Calculated properties

We ran GGA-PBE on Ba2BiNbO6 (#36) and found that its mean atomic volume is 20.5 A^3/atom. When La2TiVO6 (#148) is calculated with r2SCAN+U, the mean atomic volume is 12.3 A^3/atom. When KNi2F7 (#74) is calculated with r2SCAN+U, the mean atomic volume is 13.4 A^3/atom. In the lab, CrF2 (P21/c) shows a volume of 12.96 Å³/atom (diffraction). We ran r2SCAN meta-GGA on CrF2 (#14) and found that its mean atomic volume is 13.0 A^3/atom. When Cs2CrBr4 (#123) is calculated with r2SCAN+U, the mean atomic volume is 44.1 A^3/atom. When ordered Ba0.75Sr0.25O (#221) is calculated with r2SCAN meta-GGA, the mean atomic volume is 20.4 A^3/atom. We ran r2SCAN meta-GGA on Sr3MoO6 (R-3) and found that its mean atomic volume is 14.9 A^3/atom. We ran GGA-PBE on BAlP2 (#156) and found that its mean atomic volume is 16.2 A^3/atom. When Tm2Ag4Zn3 (#12) is calculated with r2SCAN meta-GGA, the mean atomic volume is 18.0 A^3/atom. We ran r2SCAN+rVV10 on Cs3MgI4Br (I4/mcm) and found that its mean atomic volume is 44.8 A^3/atom. When P2S (#63) is calculated with HSE06+D3, the mean atomic volume is 20.6 A^3/atom. When K2CeF6 (#189) is calculated with r2SCAN+rVV10, the mean atomic volume is 14.8 A^3/atom. In the lab, SrAgAs (P63/mmc) shows a volume of 24.55 Å³/atom (diffraction). We ran HSEsol on SrAgAs (#194) and found that its mean atomic volume is 24.1 A^3/atom. When KLiO (#64) is calculated with r2SCAN+rVV10, the mean atomic volume is 15.6 A^3/atom. In experiments on Li3P (P63/mmc), the volume is 14.63 Å³/atom (167 K, diffraction). When hexagonal Li3P is calculated with PET-MAD-S 1.6 (machine-learned potential), the mean atomic volume is 14.7 A^3/atom. When CsRbPdI6 (F-43m) is calculated with HSEsol, the mean atomic volume is 39.3 A^3/atom. We ran r2SCAN+U on NiFeO(AsO4) (#62) and found that its mean atomic volume is 11.6 A^3/atom. We ran r2SCAN meta-GGA on PbTh2ON (I-4m2) and found that its mean atomic volume is 22.2 A^3/atom. When MnTiCl5 (C2/m) is calculated with r2SCAN+U, the mean atomic volume is 25.3 A^3/atom. We ran PET-OMat-S (machine-learned potential) on HfTi2N3 (#139) and found that its mean atomic volume is 10.4 A^3/atom. Experimentally, MgAu (Pm-3m) has a volume of 17.31 Å³/atom (diffraction). We ran vdW-DF-C09 on B2 MgAu (Pm-3m) and found that its mean atomic volume is 17.5 A^3/atom. When LiPtSi4 (#140) is calculated with r2SCAN meta-GGA, the mean atomic volume is 14.3 A^3/atom. When Ti3Rh5 (Pbam) is measured, the volume is 14.24 Å³/atom (diffraction). When Ti3Rh5 (#65) is calculated with GGA-PBE, the mean atomic volume is 14.7 A^3/atom. We ran r2SCAN meta-GGA on CuScSnSe3 (Cmcm) and found that its mean atomic volume is 21.9 A^3/atom. Measurements on MgTe2 (Pa-3) find a volume of 28.89 Å³/atom (diffraction). We ran GGA-PBEsol on pyrite-type MgTe2 and found that its mean atomic volume is 28.6 A^3/atom. When WMoGe2Si2 (#99) is calculated with PET-MAD-S 1.6 (machine-learned potential), the mean atomic volume is 14.1 A^3/atom. When MnTiBr5 (#12) is calculated with r2SCAN+U+rVV10, the mean atomic volume is 27.9 A^3/atom. We ran SevenNet-l3i5 (machine-learned potential) on ZrCrN2 (#123) and found that its mean atomic volume is 10.9 A^3/atom. Experimentally, ScB2 (P6/mmm) has a volume of 10.08 Å³/atom (diffraction). We ran SCAN on AlB2-type ScB2 and found that its mean atomic volume is 10.0 A^3/atom. We ran r2SCAN+rVV10 on TaPdPt2 (#59) and found that its mean atomic volume is 15.3 A^3/atom. We ran GGA-PBE on D022 TiAl3 (I4/mmm) and found that its mean atomic volume is 15.9 A^3/atom. In experiments on unstrained NaPF6 (Fm-3m), the volume is 13.79 Å³/atom (diffraction). We ran GGA-PBEsol on NaPF6 (#225) (+1.5% biaxial strain parallel to (001)) and found that its mean atomic volume is 15.5 A^3/atom.